| Compound | Space group | Method | Mean atomic volume [A^3/atom] | observed |
|---|---|---|---|---|
| CuAgRhTa | F-43m | PET-OMat-S (machine-learned potential) | 15 | - |
| TiMo3Fe8 | P3m1 | r2SCAN | 13 | - |
| PaBiS4 | P2/m | r²SCAN+rVV10 | 27 | - |
| Ni4Y3Ge4 | Immm | r2SCAN | 17 | - |
| InNi2Y2 | Immm | PBEsol | 19 | - |
| Ag2CuO(SeO3) | P-1 | r²SCAN+rVV10 | 14 | - |
| Cu2HgIn2S5 | Cm | HSE06 | 22 | - |
| Rh3RuSr2Si4 | P-4m2 | r2SCAN | 18 | - |
| BaCaPI | R3m | PET-OMat-S+D3(BJ) (machine-learned potential) | 34 | - |
| Ni2MgSc | P4/mmm | r2SCAN | 15 | - |
| LaCm4N5 | I4 | r2SCAN | 17 | - |
| zirconium nitride (ZrN) | P-62m | TM | 13 | ZrN (Fm-3m): volume 11.99 Å³/atom (diffraction) |
| HgAgRbSe2 | I-4m2 | PET-OMAD-S (machine-learned potential) | 26 | - |